DFT results

Crystal & Space group & Theory & Result & lab value \\
\hline
CsNpF$_4$ & Pnma & r²SCAN+U & zz component of the Cs electric-field-gradient tensor in its principal axis system 8.35 ×10²¹ V/m²; EFG asymmetry (Cs) 0.77; Cs quadrupolar coupling magnitude 0.693 MHz; highest zero-field quadrupole resonance frequency of the Cs nuclei 0.139 MHz & - \\
Ag(PF6)2 & P-1 & r²SCAN+rVV10 & zz component of the Ag electric-field-gradient tensor in its principal axis system -21.8 ×10²¹ V/m²; EFG asymmetry (Ag) 0.19; zz component of the P electric-field-gradient tensor in its principal axis system -1.76 ×10²¹ V/m²; EFG asymmetry (P) 0.97 & - \\
Tl$_3$Bi$_3$ZrSe$_8$ & R$\bar{3}$m & r²SCAN+rVV10 & zz component of the Tl electric-field-gradient tensor in its principal axis system -7.69 ×10²¹ V/m²; EFG asymmetry (Tl) 0.41; zz component of the Bi electric-field-gradient tensor in its principal axis system 6.44 ×10²¹ V/m²; EFG asymmetry (Bi) 0.56; Bi quadrupolar coupling magnitude 65.7 MHz; highest zero-field quadrupole resonance frequency of the Bi nuclei 10.7 MHz & - \\
CuAsTe & Pnma & r²SCAN & zz component of the Cu electric-field-gradient tensor in its principal axis system 1.36 ×10²¹ V/m²; EFG asymmetry (Cu) 0.74; Cu quadrupolar coupling magnitude 7.22 MHz; highest zero-field quadrupole resonance frequency of the Cu nuclei 3.93 MHz; zz component of the As electric-field-gradient tensor in its principal axis system -18.6 ×10²¹ V/m²; EFG asymmetry (As) 0.16 & - \\
La2Rh4InSb3 & P-4m2 & r²SCAN & zz component of the La electric-field-gradient tensor in its principal axis system 3.67 ×10²¹ V/m²; EFG asymmetry (La) 0.82; La quadrupolar coupling magnitude 18.3 MHz; highest zero-field quadrupole resonance frequency of the La nuclei 3.64 MHz; zz component of the In electric-field-gradient tensor in its principal axis system -8.19 ×10²¹ V/m²; EFG asymmetry (In) 0.00 & - \\
Rb$_2$AcUS$_4$ & P2/m & r²SCAN+rVV10 & zz component of the Ac electric-field-gradient tensor in its principal axis system 17.2 ×10²¹ V/m²; EFG asymmetry (Ac) 0.37 & - \\
Rb$_4$CrS$_4$ & P4$_2$/nmc & r²SCAN+rVV10 & zz component of the Rb electric-field-gradient tensor in its principal axis system 3.31 ×10²¹ V/m²; EFG asymmetry (Rb) 0.55; Rb quadrupolar coupling magnitude 10.7 MHz; highest zero-field quadrupole resonance frequency of the Rb nuclei 5.61 MHz; zz component of the Cr electric-field-gradient tensor in its principal axis system 1.39 ×10²¹ V/m²; EFG asymmetry (Cr) 0.00 & - \\
BaSn$_2$P$_2$ & P4$_2$mc & r²SCAN+rVV10 & zz component of the P electric-field-gradient tensor in its principal axis system -7.47 ×10²¹ V/m²; EFG asymmetry (P) 0.30 & - \\
Sc$_6$Ge$_2$SiS$_3$ & C2/m & r²SCAN & zz component of the Ge electric-field-gradient tensor in its principal axis system -3.30 ×10²¹ V/m²; EFG asymmetry (Ge) 0.08; Ge quadrupolar coupling magnitude 15.6 MHz; highest zero-field quadrupole resonance frequency of the Ge nuclei 2.60 MHz; zz component of the Si electric-field-gradient tensor in its principal axis system -1.20 ×10²¹ V/m²; EFG asymmetry (Si) 0.21 & - \\
tetragonal NiZn & - & r²SCAN & zz component of the Ni electric-field-gradient tensor in its principal axis system 1.87 ×10²¹ V/m²; EFG asymmetry (Ni) 0.00; Ni quadrupolar coupling magnitude 7.31 MHz; highest zero-field quadrupole resonance frequency of the Ni nuclei 3.66 MHz; zz component of the Zn electric-field-gradient tensor in its principal axis system -1.31 ×10²¹ V/m²; EFG asymmetry (Zn) 0.00 & - \\
Cu$_5$Sn & F$\bar{4}$3m & r²SCAN & zz component of the Sn electric-field-gradient tensor in its principal axis system 0.00 ×10²¹ V/m² & - \\
calcite CaCO3 & R-3c & r²SCAN & zz component of the Ca electric-field-gradient tensor in its principal axis system -1.38 ×10²¹ V/m²; EFG asymmetry (Ca) 0.00; Ca quadrupolar coupling magnitude 1.37 MHz; highest zero-field quadrupole resonance frequency of the Ca nuclei 0.293 MHz; zz component of the C electric-field-gradient tensor in its principal axis system 3.13 ×10²¹ V/m²; EFG asymmetry (C) 0.00 & quadrupole coupling 1.39 MHz (for Ca, give or take 0.1, for ⁴³Ca, by nuclear magnetic resonance) \\
PbFe$_2$Cl$_6$ & C2/c & r²SCAN+U+rVV10 & zz component of the Pb electric-field-gradient tensor in its principal axis system -16.7 ×10²¹ V/m²; EFG asymmetry (Pb) 0.40; zz component of the Fe electric-field-gradient tensor in its principal axis system 16.1 ×10²¹ V/m²; EFG asymmetry (Fe) 0.30 & - \\
Ra$_2$Ca(BO$_3$)$_2$ & C2/m & r²SCAN & zz component of the B electric-field-gradient tensor in its principal axis system 2.65 ×10²¹ V/m²; EFG asymmetry (B) 0.02; B quadrupolar coupling magnitude 2.61 MHz; highest zero-field quadrupole resonance frequency of the B nuclei 1.30 MHz & - \\
La$_5$Sc & Cmmm & r²SCAN & zz component of the Sc electric-field-gradient tensor in its principal axis system -0.74 ×10²¹ V/m²; EFG asymmetry (Sc) 0.42; Sc quadrupolar coupling magnitude 3.94 MHz; highest zero-field quadrupole resonance frequency of the Sc nuclei 0.829 MHz & - \\
YCdCr$_2$O$_8$ & I$\bar{4}$m2 & r²SCAN+U & zz component of the Y electric-field-gradient tensor in its principal axis system 6.65 ×10²¹ V/m²; EFG asymmetry (Y) 0.00; zz component of the Cd electric-field-gradient tensor in its principal axis system -0.54 ×10²¹ V/m²; EFG asymmetry (Cd) 0.00 & - \\